HSE06 hybrid DFT run on CaMg2P2 (P-3m1) finished: computed electronic band gap = 2.1 eV
r2SCAN meta-GGA run on TiSrBaGeO₆ (F4̄3m) finished: enthalpy of formation = -2.9 eV per atom
DFT (PBEsol) run on SnSi₃ (P3m1) finished: polycrystalline shear modulus in the Voigt-Reuss-Hill approximation = 41.93 GPa, polycrystalline Young's modulus (Hill) = 105.7 GPa, stiffness matrix element C11 = 130.5 GPa, stiffness matrix element C12 = 51.95 GPa, stiffness matrix element C13 = 32.43 GPa, stiffness matrix element C33 = 168.4 GPa
DFT (PBE) run on Co₄LaB₄ (P4₂/n) finished: volumetric mass density = 7.21 g/cm3, formation energy with respect to competing phases = -2 meV atom⁻¹, cohesive energy E_c = 5.93 eV per atom, D(E_F) = 0.44 per eV per atom
DFT-LDA run on SnGeS2 (Pmc21), sheet, 2 layers finished: cleavage energy = 0.6 J m-2
r2SCAN meta-GGA run on Al₂WNb₃C₂ (P3m1) finished: incompressibility = 195 GPa
HSE06 hybrid DFT run on CaZn4O5 (I-4) finished: magnetic moment per atom = 0.0 μB per atom
DFT (PBE) run on TiNi4Zn3 (Im-3m) finished: average volume per atom = 12 Å³/atom
PET-OMat-S+D3(BJ) (machine-learned potential) run on 3R-WS₂, two-dimensional structure, number of layers: 5 finished: cleavage energy = 0.5 J m-2
r²SCAN+D4 run on NOBrF₆ (R3) finished: enthalpy of formation = -0.8 eV per atom
r²SCAN+rVV10 run on K₅CsTe₃ (P3m1) finished: computed minimum direct band gap = 2.40 eV
r2SCAN meta-GGA run on Sn₂HfBa₃O₉ (P3̄m1) finished: volumetric mass density = 7.55 g/cm3, formation energy with respect to competing phases = -2 meV atom⁻¹, cohesive energy E_c = 5.85 eV per atom
DFT (PBEsol) run on B2 MoTa, in the unit cell of WMo finished: stiffness matrix element C44 = 92.09 GPa, Hill-averaged Poisson ratio = 0.339, longitudinal wave speed c_L in a polycrystal = 5.505 km/s, polycrystalline shear wave velocity = 2.716 km/s, θ_D from the mean sound velocity = 364.0 K
DFT (PBEsol) run on Cu₂Mg (P6/mmm), in the unit cell of LaCu₂ finished: mean nearest-neighbour distance = 2.678 Å, average distance from the Mg site to its 12 nearest neighbors = 3.099 Å
r²SCAN+rVV10 run on CsGeI₃ (Amm2) finished: magnetic moment per atom = 0.0 μB per atom
r2SCAN meta-GGA run on VCrZnO₄ (Imma) (remark: the magnetic order is undecided) finished: magnetic moment per atom = 0.1 μB per atom
r²SCAN+rVV10 run on Na2ZnGeO4 (Pc) finished: volumetric mass density = 3.94 g/cm3, formation energy with respect to competing phases = -17 meV atom⁻¹, cohesive energy E_c = 4.34 eV per atom
HSE (33% exact exchange) defect and phase energies in mass action run on sample of ZnTe with 10^20.65 Li and 10^20.6 Al dopant atoms per cubic centimeter that was grown at 1000 °C (anion share 1, hydrogen pressure 10^−1 bar) before annealing at 500 °C finished: log10 of the solubility limit in cm⁻³ = 20.80, chemical potential excess over saturation = -0.0901 eV
r2SCAN meta-GGA run on Ba4GaTe5 (C2/m) finished: average volume per atom = 43 Å³/atom
r2SCAN meta-GGA run on Ru₂SrP₂ (I4/mmm) finished: electronic DOS in a window of about ±0.2 eV centered on the Fermi energy = 0.308 states/eV per atom
phonons alone in PBEsol, at 300 K run on SnBaLiGe (Cmcm) finished: electronic mean free path ℓ at T = 300 K = 4.7 nm
r²SCAN+rVV10 run on AuIrLu₂ (P4/mmm) finished: computed electronic band gap = 0.0 eV
r2SCAN meta-GGA run on Cs2HgO2 (I4/mmm) finished: mean nearest-neighbour distance = 2.358 Å, length of lattice vector a = 4.426 Å, cell parameter along the c axis = 14.60 Å, average distance from the Cs site to its 5 nearest neighbors = 3.109 Å [observed: a = 4.35, c = 14.51 Å (diffraction)]
HSE06 hybrid DFT run on ReTeS (F4̄3m) finished: computed minimum direct band gap = 1.15 eV
r2SCAN meta-GGA run on ReLi₂O₃ (R3̄c) finished: enthalpy of formation = -1.9 eV per atom
r2SCAN meta-GGA run on CaSiF6 (R-3) finished: volumetric mass density = 2.80 g/cm3, formation energy with respect to competing phases = -65 meV atom⁻¹, cohesive energy E_c = 5.27 eV per atom [observed: CaSiF6 (phase not stated): density = 2.66 g/cm³ (291 K)]
DFT (PBEsol) run on Pb3CdSe4 (R-3m) finished: θ_D from the mean sound velocity = 191.9 K
r2SCAN meta-GGA run on BaPd2Cd2 (P4/nmm) finished: enthalpy of formation = -0.5 eV per atom
HSE06 hybrid DFT run on MnNiI₄ (R3̄m) finished: computed minimum direct band gap = 2.39 eV
AM05 run on ReSr₃H₇ (P6₃/mmc), under uniaxial strain of -1.5% in the [0001] direction (remark: doubtful) finished: direction-averaged hole mass m_h (harmonic mean) = 2.121 mₑ
DFT (PBE) run on Mg3MnZn2O6 (P3m1), P3m1 order with 12% unlike pairs finished: electronic DOS in a window of about ±0.4 eV centered on the Fermi energy = 0.041 states/eV per atom, spin polarization near E_F = 64.28 %, largest local spin magnetic moment μ_spin = 4.333 μB
HSE06+D3 run on CuSbPoI₂ (P3m1) finished: average volume per atom = 32 Å³/atom